Calculated properties

r2SCAN predicts that orthorhombic Sc3Zr2In (No. 26) has an energy above hull of 106 meV/atom, a cohesive energy of 4.46 eV/atom, a states at Fermi level of 0.68 per eV per atom, an unenhanced Sommerfeld coefficient of 9.60 mJ/(mol K²) and a density of 5.09 g/cm³. r2SCAN predicts that monoclinic Hf2Ti4Ge3C3 (No. 15) has an energy above hull of 19 meV/atom, a cohesive energy of 6.38 eV/atom, a states at Fermi level of 0.40 per eV per atom, an unenhanced Sommerfeld coefficient of 11.3 mJ/(mol K²), a density of 7.87 g/cm³ and a formation energy with spin-orbit coupling of -0.886 eV/atom. r2SCAN predicts that tetragonal HfZr2TiN (No. 123) has an energy above hull of 90 meV/atom, a cohesive energy of 6.22 eV/atom, a states at Fermi level of 0.58 per eV per atom, an unenhanced Sommerfeld coefficient of 6.90 mJ/(mol K²), a density of 7.78 g/cm³ and a formation energy with spin-orbit coupling of -0.782 eV/atom. r2SCAN gives orthorhombic LaIrAl2 (No. 63) an energy above hull of 0.0 meV/atom, a cohesive energy of 5.43 eV/atom, a states at Fermi level of 0.72 per eV per atom, an unenhanced Sommerfeld coefficient of 6.80 mJ/(mol K²), a density of 7.63 g/cm³ and a formation energy with spin-orbit coupling of -0.871 eV/atom. r2SCAN predicts that cubic manganese monogermanide (MnGe) (No. 198) has an energy above hull of 88 meV/atom, a cohesive energy of 3.62 eV/atom, a states at Fermi level of 0.41 per eV per atom, an unenhanced Sommerfeld coefficient of 1.92 mJ/(mol K²) and a density of 7.40 g/cm³. When it is measured, the Sommerfeld coefficient is 16 mJ/(mol K²). r2SCAN+rVV10 predicts that monoclinic La5YAs6 (No. 12) has an energy above hull of 13 meV/atom, a cohesive energy of 5.48 eV/atom, a states at Fermi level of 0.03 per eV per atom, an unenhanced Sommerfeld coefficient of 0.8 mJ/(mol K²) and a density of 5.96 g/cm³. r2SCAN gives monoclinic BaFeGe2 (No. 12) an energy above hull of 190 meV/atom, a cohesive energy of 3.90 eV/atom, a states at Fermi level of 0.44 per eV per atom, an unenhanced Sommerfeld coefficient of 4.12 mJ/(mol K²) and a density of 6.05 g/cm³. r2SCAN predicts that cubic PuPt5 (No. 216) has an energy above hull of 88 meV/atom, a cohesive energy of 5.86 eV/atom, a states at Fermi level of 0.85 per eV per atom, an unenhanced Sommerfeld coefficient of 12.12 mJ/(mol K²), a density of 19.28 g/cm³ and a formation energy with spin-orbit coupling of -0.583 eV/atom. When PuPt5 (phase not stated) is measured, the formation enthalpy is -265 kJ/mol (298 K, Knudsen effusion mass spectrometry). r2SCAN gives cubic TiW3N4 (No. 221) an energy above hull of 534 meV/atom, a cohesive energy of 6.28 eV/atom, a states at Fermi level of 0.58 per eV per atom, an unenhanced Sommerfeld coefficient of 10.88 mJ/(mol K²), a density of 13.64 g/cm³ and a formation energy with spin-orbit coupling of -0.290 eV/atom. r2SCAN gives tetragonal Zr2VAl (No. 123) an energy above hull of 51 meV/atom, a cohesive energy of 5.16 eV/atom, a states at Fermi level of 0.60 per eV per atom, an unenhanced Sommerfeld coefficient of 5.60 mJ/(mol K²) and a density of 5.62 g/cm³. r2SCAN predicts that orthorhombic Rh6Zn5Sn (No. 65) has an energy above hull of 0.0 meV/atom, a cohesive energy of 4.11 eV/atom, a states at Fermi level of 0.34 per eV per atom, an unenhanced Sommerfeld coefficient of 9.6 mJ/(mol K²), a density of 10.64 g/cm³ and a formation energy with spin-orbit coupling of -0.498 eV/atom. r2SCAN gives tetragonal Ni15CuSn4 (No. 123) an energy above hull of 30 meV/atom, a cohesive energy of 4.41 eV/atom, a states at Fermi level of 0.73 per eV per atom, an unenhanced Sommerfeld coefficient of 34.6 mJ/(mol K²), a density of 9.66 g/cm³ and a formation energy with spin-orbit coupling of -0.077 eV/atom. r2SCAN gives tetragonal Sc2TaIr5B2 (No. 127) an energy above hull of 24 meV/atom, a cohesive energy of 7.28 eV/atom, a states at Fermi level of 0.28 per eV per atom, an unenhanced Sommerfeld coefficient of 6.6 mJ/(mol K²), a density of 14.89 g/cm³ and a formation energy with spin-orbit coupling of -0.867 eV/atom. r2SCAN+rVV10 gives LaSnTe (I4/mmm) an energy above hull of 54 meV/atom, a cohesive energy of 4.66 eV/atom, a states at Fermi level of 0.60 per eV per atom, an unenhanced Sommerfeld coefficient of 4.23 mJ/(mol K²), a density of 6.78 g/cm³ and a formation energy with spin-orbit coupling of -1.267 eV/atom. r2SCAN predicts that BaMgPt2Ga (I-4m2) has an energy above hull of 66 meV/atom, a cohesive energy of 4.44 eV/atom, a states at Fermi level of 0.46 per eV per atom, an unenhanced Sommerfeld coefficient of 5.45 mJ/(mol K²), a density of 9.49 g/cm³ and a formation energy with spin-orbit coupling of -0.816 eV/atom. r2SCAN gives Zn3Ga4Al (R-3m) an energy above hull of 180 meV/atom, a cohesive energy of 2.24 eV/atom, a states at Fermi level of 0.33 per eV per atom, an unenhanced Sommerfeld coefficient of 6.24 mJ/(mol K²) and a density of 5.99 g/cm³. r2SCAN predicts that orthorhombic BaCo2Sn8 (No. 66) has an energy above hull of 37 meV/atom, a cohesive energy of 3.57 eV/atom, a states at Fermi level of 0.43 per eV per atom, an unenhanced Sommerfeld coefficient of 11.2 mJ/(mol K²), a density of 7.35 g/cm³ and a formation energy with spin-orbit coupling of -0.152 eV/atom. r2SCAN+rVV10 predicts that triclinic YbSe4Br6 (No. 2) has an energy above hull of 47 meV/atom, a cohesive energy of 2.68 eV/atom, a states at Fermi level of 0.49 per eV per atom, an unenhanced Sommerfeld coefficient of 12.5 mJ/(mol K²), a density of 4.96 g/cm³ and a formation energy with spin-orbit coupling of -0.690 eV/atom. r2SCAN predicts that cubic NbFeRhGa (No. 216) has an energy above hull of 71 meV/atom, a cohesive energy of 5.25 eV/atom, a states at Fermi level of 0.32 per eV per atom, an unenhanced Sommerfeld coefficient of 3.00 mJ/(mol K²) and a density of 9.38 g/cm³. r2SCAN+rVV10 gives monoclinic Ba3PdP (No. 14) an energy above hull of 33 meV/atom, a cohesive energy of 3.77 eV/atom, a states at Fermi level of 0.38 per eV per atom, an unenhanced Sommerfeld coefficient of 4.50 mJ/(mol K²) and a density of 5.22 g/cm³. r2SCAN gives MgPd5 (C2/m) an energy above hull of 2 meV/atom, a cohesive energy of 4.03 eV/atom, a states at Fermi level of 1.21 per eV per atom, an unenhanced Sommerfeld coefficient of 17.04 mJ/(mol K²) and a density of 10.21 g/cm³. r2SCAN predicts that cubic ZrTa3C4 (No. 221) has an energy above hull of 25 meV/atom, a cohesive energy of 8.27 eV/atom, a states at Fermi level of 0.28 per eV per atom, an unenhanced Sommerfeld coefficient of 5.28 mJ/(mol K²), a density of 12.29 g/cm³ and a formation energy with spin-orbit coupling of -0.761 eV/atom. r2SCAN+rVV10 gives triclinic RbAg2TiCl8 (No. 2) an energy above hull of 62 meV/atom, a cohesive energy of 3.30 eV/atom, a states at Fermi level of 0.20 per eV per atom, an unenhanced Sommerfeld coefficient of 5.6 mJ/(mol K²) and a density of 3.47 g/cm³. r2SCAN predicts that hexagonal Ta4AuC3 (No. 194) has an energy above hull of 27 meV/atom, a cohesive energy of 7.86 eV/atom, a states at Fermi level of 0.41 per eV per atom, an unenhanced Sommerfeld coefficient of 7.84 mJ/(mol K²), a density of 15.36 g/cm³ and a formation energy with spin-orbit coupling of -0.601 eV/atom.